Calculated properties

tetragonal Ba<sub>4</sub>In<sub>2</sub>Te<sub>2</sub>Se<sub>5</sub> in P4/mbm, at a temperature of 300 K
functional: r²SCAN+rVV10
median phonon MFP for thermal transport: 20 nm
κ-weighted median phonon speed: 1.7 km/s
median τ<sub>ph</sub> (heat carriers): 12 ps

monoclinic Ba<sub>2</sub>GeSbAs in P2<sub>1</sub>/m
functional: r²SCAN+rVV10
average volume per atom: 35.6 A^3/atom

Sc4C2ON in I-4m2
functional: DFT-r2SCAN
product of resistivity and electron mean free path along the least favourable axis: 20.5 ×10⁻¹⁶ Ω m²

orthorhombic Cs<sub>2</sub>TlSb in Imm2
functional: DFT-r2SCAN
directionally averaged hole effective mass (harmonic mean): 1.010 mₑ

monoclinic Cu<sub>2</sub>SnSiP<sub>4</sub> in C2
functional: DFT-r2SCAN
remark: doubtful: the average over energy may be far from the value at the Fermi level itself, and can even change the other way
electronic density of states near the Fermi level (within about 0.4 eV): 0.433 states/eV per atom

tetragonal MgAu<sub>2</sub>Al in P4/mmm
functional: DFT-r2SCAN
interband ε<sub>2</sub> at 3 eV: 5.0
interband ε<sub>2</sub> at 5 eV: 2.4

tetragonal Cu<sub>2</sub>MnGeS<sub>4</sub> in I-42m
functional: DFT-HSE06
theoretical smallest direct gap: 1.92 eV
measured: Cu2MnGeS4 (Pmn21): optical gap 2.21 eV (from a fit that takes the gap as direct, at an unstated temperature, by diffuse reflectance, on a powder)

Mg2PN3 in Cmc21
functional: r²SCAN with independent particles and HSE06's gap, at long wavelengths
long-wavelength birefringence in the independent-particle approximation: 0.014
n(0) (IPA): 1.96

orthorhombic BaPbO<sub>3</sub>, electrons in the conduction band
functional: r²SCAN+SOC
remark: The undoped crystal's own electrons and holes change the coefficient by 10 μV/K or more up to 10¹⁸ per cm³ at 300 K, up to 10¹⁹ at 600 K and up to 10²⁰ at 900 K, and the second set's often at heavier doping and lower temperature too. Those values hang on the gap, and on giving electrons and holes the same relaxation time. r2SCAN usually makes a gap too narrow. HSE06 gives these bands a gap of 0.49 eV
Seebeck coefficient (1e+18 cm⁻³ doping, 900 K): -66 μV/K
Seebeck coefficient (1e+19 cm⁻³ doping, 900 K): -91 μV/K
Seebeck coefficient (1e+20 cm⁻³ doping, 900 K): -147 μV/K

monoclinic Ti<sub>2</sub>NbAl<sub>2</sub> in C2/m
functional: DFT-r2SCAN
formation enthalpy: -0.36 eV atom⁻¹

MoSSe on HfSSe
functional: r²SCAN+rVV10
binding energy E<sub>b</sub>: 15.74 meV/Å²
van der Waals gap: 3.514 angstrom
interface dipole potential step: -0.056 eV

tetragonal TaNi<sub>6</sub>Cd in P4/mmm
functional: BEEF-vdW
formation enthalpy: -0.16 eV atom⁻¹

tetragonal Ti<sub>3</sub>TaCoAl<sub>5</sub> in P4mm, (110) surface, 4.0 Å thin film
functional: DFT-PBEsol
remark: doubtful
electronic density of states near the Fermi level (within about 0.2 eV): 0.626 states/eV per atom
spin polarization ratio near the Fermi energy: -20.45 %
largest local magnetic moment (spin contribution): 0.678 μB

rhombohedral MgCd<sub>2</sub>WO<sub>6</sub> in R3
functional: DFT-PBEsol
lowest zone-center optical phonon frequency (negative if imaginary): 39.33 cm-1
relative permittivity ε<sub>r</sub> (electronic contribution, averaged over directions): 5.525
polarization-averaged long-wavelength refractive index: 2.350
double refraction (n<sub>e</sub> − n<sub>o</sub>): -0.040

BiPt3O8 in P63mc
functional: DFT-r2SCAN
orbital-resolved DOS at E<sub>F</sub> for Bi 6s (eV⁻¹ per Bi atom): 0.24
orbital-resolved DOS at E<sub>F</sub> for Bi 6p (eV⁻¹ per Bi atom): 0.036
orbital-resolved DOS at E<sub>F</sub> for Pt 5d (eV⁻¹ per Pt atom): 0.19
orbital-resolved DOS at E<sub>F</sub> for O 2p (eV⁻¹ per O atom): 0.17

PaCl5 in C2/c
functional: r²SCAN and r²SCAN+rVV10
highest polar LO phonon frequency: 383 cm-1

monoclinic Ag<sub>4</sub>In<sub>5</sub> in C2/m
functional: HISS
electronic density of states near the Fermi level (within about 0.2 eV): 0.260 states/eV per atom

orthorhombic Ba<sub>5</sub>(BO<sub>3</sub>)<sub>3</sub>Br in C222<sub>1</sub>
functional: DFT-r2SCAN
K/G: 3.05
longitudinal wave speed c<sub>L</sub>: 4.34 km/s
S-wave velocity V<sub>S</sub>: 2.07 km/s
average sound velocity: 2.33 km/s
Debye temperature T<sub>D</sub>: 267 K
minimum lattice thermal conductivity: 0.70 W m⁻¹ K⁻¹

orthorhombic Ti<sub>3</sub>SnO in Cmcm
functional: Eliashberg theory (on r²SCAN's linear response, with PBEsol's spin-orbit correction)
r2SCAN superconducting coherence length in the clean limit, including any spin-orbit correction: 28 nm
r2SCAN λ⟨ω²⟩ with spin-orbit correction where applied: 458 meV²
logarithmic moment ω<sub>log</sub> of the Eliashberg spectral function at the r2SCAN level, after any spin-orbit correction: 17.3 meV

cubic NbCoSi in F-43m
functional: DFT-PBEsol
remark: doubtful
static dielectric constant ε<sub>0</sub>: 33.3

Sn3Pb3S2Se4 in C2, +0.5% biaxial strain in the (010) plane
functional: DFT-HSE06
theoretical E<sub>gap</sub>: 0.35 eV

monoclinic CaGdAl<sub>3</sub>O<sub>7</sub> in P2<sub>1</sub>, Mössbauer signal from 155Gd nuclei
functional: DFT-r2SCAN
isomer shift δ at the Gd site referred to a source embedded in SmPd<sub>3</sub>: 0.58 mm/s
gadolinium nuclear quadrupole coupling e²Qq: -8.79 mm/s
gadolinium electric field gradient (V<sub>zz</sub>): -20.0 ×10²¹ V/m²
quadrupole asymmetry parameter for gadolinium: 0.25

V3InSb5 in P6/mmm
functional: DFT-r2SCAN
mean V spin magnetic moment including the spin polarization it induces: 0.85 μB

tetragonal Sr<sub>2</sub>FeO<sub>3</sub>Br in P4/nmm
functional: r²SCAN+U+rVV10
theoretical energy band gap of an isolated layer: 2.85 eV
theoretical smallest direct gap of the isolated layer: 2.88 eV

trigonal HfSnSe<sub>2</sub>Te<sub>2</sub> in P-3m1, [0001] axis strained uniaxially by -2.4%
functional: r²SCAN+D3(BJ)
unit-cell parameter a: 3.902 angstrom
unit cell dimension c: 12.66 angstrom
ρ: 7.066 g/cc
average nearest-neighbor distance ⟨d<sub>NN</sub>⟩: 2.799 angstrom
min. Hf–1NN distance: 2.866 angstrom
maximum distance from Hf to its first-shell neighbors: 2.866 angstrom

hexagonal Hf<sub>4</sub>BiSbP<sub>2</sub> in P-6m2
functional: DFT-r2SCAN
Sb 5s PDOS per atom integrated over occupied states: 1.5
occupied Sb 5s band centre relative to E<sub>F</sub>: -9.93 eV
Sb 5p PDOS per atom integrated over occupied states: 3.6
occupied Sb 5p band centre relative to E<sub>F</sub>: -3.11 eV
P 3p PDOS per atom integrated over occupied states: 3.7
occupied P 3p band centre relative to E<sub>F</sub>: -4.52 eV

orthorhombic Au<sub>2</sub>SnBi in Pmmn
functional: r²SCAN+rVV10
44 component of the elastic stiffness tensor in Voigt notation: 23.2 GPa
55 component of the elastic stiffness tensor in Voigt notation: 10.2 GPa
66 component of the elastic stiffness tensor in Voigt notation: 27.7 GPa

trigonal Sc<sub>2</sub>AgGa<sub>3</sub> in P3m1
functional: DFT-r2SCAN
Sc 3d PDOS per atom integrated over occupied states: 1.9
occupied Sc 3d band centre relative to E<sub>F</sub>: -1.93 eV
Ag 4d PDOS per atom integrated over occupied states: 9.6
occupied Ag 4d band centre relative to E<sub>F</sub>: -5.57 eV
Ga 4s PDOS per atom integrated over occupied states: 1.1
occupied Ga 4s band centre relative to E<sub>F</sub>: -6.99 eV

Sc6GaP2S3 in C2/m
functional: DFT-r2SCAN
CIE L*: 67
a*: 1
yellowness (b*): 6
CIELAB chroma C*: 6

tetragonal FrK<sub>2</sub>NbO<sub>4</sub> in I-42m, (100) surface, 6.5 Å thin film
functional: DFT-PBEsol
theoretical lowest direct band-gap energy E<sub>dir</sub>: 3.117 eV

kyanite (Al<sub>2</sub>SiO<sub>5</sub>) in P-1, antisite Si on the Al sublattice, Wyckoff 2i, x = 0.04, y = 0.32, z = 0.3, growth conditions giving the defect its lowest formation energy
functional: r²SCAN with HSE06 band edges
E<sub>form</sub> at the VBM (q = +1): -3.13 eV
E<sub>form</sub> at the VBM (q = -1): 10.60 eV

Zn<sub>0.78</sub>Ga<sub>0.12</sub>W<sub>0.1</sub>O<sub>x</sub> glass
functional: r²SCAN+rVV10
remark: a learned potential made the glass
constant-volume specific heat (harmonic approximation, 100 K): 0.218 kJ/(kg K)
constant-volume specific heat (harmonic approximation, 150 K): 0.305 kJ/(kg K)
constant-volume specific heat (harmonic approximation, 200 K): 0.370 kJ/(kg K)
constant-volume specific heat (harmonic approximation, 250 K): 0.418 kJ/(kg K)
constant-volume specific heat (harmonic approximation, 300 K): 0.452 kJ/(kg K)
constant-volume specific heat (harmonic approximation, 400 K): 0.496 kJ/(kg K)